Formula	Space group	System	Functional	Remark	Calculated bandgap energy [eV]	measured
polonium sulfide	P1	-	HSE06	-	1.13	-
Ba4Ca3ScSb4	I-42m	-	vdW-DF3-opt1	-	0.00	-
BaCuAl6	P4/mmm	-	HSE06	-	0.00	-
MnAl2Se3S	P1	-	HSE06	-	3.49	-
potassium tribromide	R-3m	-	r2SCANh	-	3.01	-
BiN2F5	Immm	-	DD-PBE0	-	7.44	-
bismuth orthoniobate	P-1	-	HSE06	-	3.85	optical gap = 3.36 eV (at an unstated temperature, by diffuse reflectance, on a polycrystal)
NiPt	Pm	-	r2SCAN	-	0.00	Pt0.5Ni0.5 (alloy, disordered fcc, Fm-3m): band gap = 0 eV (a metal, no gap)
VAu	P2_1/m	-	HSE06	-	0.00	-
zinc-blende BeSe	F-43m	+0.5% biaxial strain in the (001) plane	HSE06	-	3.46	unstrained BeSe (F-43m): band gap = 4.2 eV
HfTiS2Se2	Pm	isolated sheet, 2-layer stack	rMS-RPBEl	doubtful: the gap is so narrow that the bands may be crossed or inverted	0.14	-
CdZn3SeTeS2	Amm2	-	HSE06	-	1.71	-
BaLaScO4	I4mm	-	r2SCAN	-	3.38	-
Rb3BiNp2Te6	C2/m	-	HSE06	-	2.30	-
dimagnesium silicate	Pbam	-	HSE06	-	6.53	Mg2SiO4 (forsterite, Pnma): band gap = 8.8 eV (298 K, approximate value)
SrPd2Si2	-	slab cut parallel to the (100) plane, ≈8 Å thick, Pd → Pt substitution at the outermost Pd sites	vdW-DF-cx	-	0.00	-
Rb4YPu3O12	I4/mmm	-	HSE06	-	2.07	-
FeCoNi	-	slab cut parallel to the (001) plane, roughly 11 angstroms thick, using the ordered phase's crystallographic axes	HISS	-	0.00	-
Ni3FeGaTcO8	R3m	-	r2SCAN+U	-	1.67	-
indium(III) nitride	F-43m	-	r2SCAN+rVV10	-	0.00	band gap = 0.61 eV (zincblende, direct)
TiNi2	Immm	lattice fixed to that of VNi2	BEEF-vdW	-	0.00	-
Ca2PtSe	P4/mmm	lattice fixed to that of Ba2PtSe	HSE06	-	1.46	-
RbAgO2	Pmmm	lattice fixed to that of KAgO2	LDA	-	0.72	-
TaMoO5	P4/nmm	-	HSE06	doubtful: a missing or small moment may come from starting with too little spin, or none	0.00	-
potassium hexafluoronickelate	Fm-3m	-	HSE06	-	4.56	-
CsRbAu2O4	Amm2	-	HSE06	-	3.21	-
Na2RhO2F	P-3m1	-	r2SCAN	-	1.82	-
CdAlPS	R3m	-	HSE06	-	2.83	-
C6H12N4OS	P-1	-	HSE06	-	3.64	-
Bi6O8S	R-3	-	HSE06	-	2.90	-
Sc2Si4O11	P-1	under uniaxial strain of +0.8% in the [100] direction	GW (G₀W₀@HSE06)	-	7.72	-
In2S2Te	I4_1md	-	PBE0	-	3.13	-